Computed values

Experiment gives ZnSnO3 (R-3) an optical gap of 3.7 eV (at an unstated temperature, by optical absorption). Within HISS, ilmenite ZnSnO3 is found to have a calculated HISS band gap of 4.42 eV and a calculated HISS minimum direct gap minus fundamental gap of 0.06 eV.